* La₂Pt₃Ga₆ (P6̄2m, #189): r2SCAN meta-GGA number of 5d electrons per lanthanum atom in filled states 2.0, band center ε_5d − EF of occupied La states -2.69 eV, number of 4f electrons per lanthanum atom in filled states 0.2, band center ε_4f − EF of occupied La states -1.94 eV, number of 5d electrons per platinum atom in filled states 8.9, band center ε_5d − EF of occupied Pt states -3.57 eV
* YbNiIn₂ (Cmcm, #63), -3% uniaxial deformation along [010]: MACE-MPA-0 (machine-learned potential) volume 21.2 Å³ per atom; vs measured: unstrained YbNiIn2 (Cmcm): volume = 21.08 Å³/atom (diffraction)
* Ba2IrPtIn4 (Amm2), (001) surface, ending in half a plane of Ba over Ba, 2 In and Ir and, on the other side, ending in half a plane of Ba over 2 In and Pt: r2SCAN meta-GGA average surface formation energy 0.70 J/m2, half the trace of the mean surface stress tensor (tensile positive) 0.6 N/m
* CuNiSb (F-43m): HSE06 hybrid DFT formation enthalpy -0.16 eV/atom
* Ca₃MgI₈ (R3̄m, #166): r2SCAN+rVV10 calculated smallest direct gap 3.55 eV, calculated energy gap including spin-orbit interaction 3.25 eV
* Cd₂Zn₃STe₄ (R3m, #160), shear strain of +2.25% between the [11̄00] and [112̄0] directions: Stillinger-Weber (force field) E_strain 0.907 meV/atom, shear component of the stress tensor 0.458 GPa
* Zr₂MoAu (Fm3̄m, #225): EAM (force field) bulk modulus 153 GPa
* cubic MgS(100) covered by cubic SrS(100): r2SCAN+rVV10 work of separation 0.391 J/m2, minimum atom–atom distance between film and substrate 2.60 Å, interface dipole potential -0.589 eV
* Sr₃Ga₃SbSi₂O₁₄ (P321, #150), at 600 kelvin: r2SCAN meta-GGA frequency at 50% cumulative lattice thermal conductivity for 100 nm grains 70 cm⁻¹, frequency at 90% cumulative lattice thermal conductivity for 100 nm grains 453 cm⁻¹
* CuPS₄ (C2/c, #15), at 300 kelvin: r2SCAN+rVV10 median group velocity vg of the heat carriers in the direction of maximum thermal conductivity 4.4 km/s, median lifetime of heat-carrying phonons along the direction of highest thermal conductivity 2.6 ps
* ScBiSe (I4/mmm, #139): PET-OMat-S (machine-learned potential) volume 25.6 Å³ per atom
* Tl₃Mg₂MnCl₉ (P3̄m1, #164): r2SCAN+U+rVV10 number of 6s electrons per thallium atom in filled states 2.0, centre of gravity of the occupied Tl 6s states with respect to the top of the valence band -3.03 eV, number of 6p electrons per thallium atom in filled states 0.7, number of 3d electrons per manganese atom in filled states 5.2, centre of gravity of the occupied Mn 3d states with respect to the top of the valence band -2.53 eV, number of 3p electrons per chlorine atom in filled states 5.6